DFT results

LaCu2P2 (lanthanum copper phosphide) (Fmmm, no. 69) | r2SCAN meta-GGA | cell parameter a 5.508 Å | b lattice parameter 5.510 Å | lattice parameter c 11.24 Å | D_calc 6.386 g cm⁻³ | average nearest-neighbor distance ⟨dNN⟩ 2.508 Å | mean interatomic distance between phosphorus and its 4 nearest neighbouring atoms 2.353 Å
Mg3Ir4Al7 intermetallic (C2/m, no. 12) | r2SCAN meta-GGA (remark: metallic, and in good metals electrons carry most of the heat) | ratio of bulk modulus to shear modulus 2.34 | longitudinal speed of sound 5.23 km/s | shear sound velocity 2.73 km/s | average elastic wave velocity vm 3.05 km/s | T_Debye 357 K | κ_min 0.92 W/m·K
CaGaSi (calcium gallium silicide) (P6_3/mmc, no. 194) | r2SCAN meta-GGA | density of states at the Fermi energy 0.39 per eV per atom
Ba2Pd3InSb4 (barium palladium indium antimonide) (P-4m2, no. 115) | r²SCAN+rVV10 | ratio of absorption cross-section to particle volume for a small sphere suspended in water at wavelengths of 400 to 700 nm 19 μm²/μm³ | ratio of absorption cross-section to particle volume for a small sphere suspended in water at wavelengths of 700 to 1350 nm 9.0 μm²/μm³
ReFeP (rhenium iron phosphide) (Pnma, no. 62) | r2SCAN meta-GGA | atomic volume 11.6 Å³ per atom
rutile germanium oxide, sheared by +3% between the [001] and [100] axes | HSE06 hybrid DFT | calculated lowest direct band-gap energy E_dir 3.841 eV | strain energy per atom 4.120 meV per atom | stress in shear 4.749 GPa; vs expt.: unstrained GeO2 (rutile, P42/mnm): band gap = 4.68 eV (10 K, optical absorption)
Ce3CuS6 (cerium copper sulfide) (Cmc2_1, no. 36) | r2SCAN meta-GGA | E_hull 27 meV per atom | cohesive energy 5.24 eV per atom | D_calc 4.82 g cm⁻³
PdAg3Au2 intermetallic (P6/mmm, no. 191) | r2SCAN meta-GGA | PDOS(EF) of palladium 4d orbitals per eV per atom of Pd 0.36 | PDOS(EF) of silver 4d orbitals per eV per atom of Ag 0.043 | PDOS(EF) of gold 5d orbitals per eV per atom of Au 0.078
melt-quenched amorphous BN:H (46 at.% B, 46 at.% N and 8 at.% H, 2.975 g/cc) | r²SCAN+rVV10 (remark: a learned potential made the glass; the glass is under strong stress; this method failed its lab check; its conductivities tend to be low) | κ at 300 K in the Allen-Feldman model 2.05 W/m·K | thermal diffusivity at 300 K 0.861 mm²/s
NbVS4 (niobium vanadium sulfide) (Pm, no. 6) | r²SCAN+rVV10 | in-plane conduction-band effective mass 3.4 mₑ | electron effective mass mn* (density of states) 6.7 mₑ | effective density of states for electrons at T = 300 K 4.4e+20 cm⁻³ | CB1–CB2 separation within the CBM spin channel 0.10 eV | hole effective mass 3.0 mₑ | in-plane hole effective mass 3.9 mₑ
Cs2Li2RhO4 (cesium lithium rhodium oxide) (Immm, no. 71) | r2SCAN meta-GGA | E(VB) − E(VB−1) in the spin channel of the valence-band maximum 0.23 eV
GeSbTe3 (R-3, no. 148), 2D sheet, 1-layer slab | r²SCAN+D3(BJ) | cleaving energy 0.30 J/m²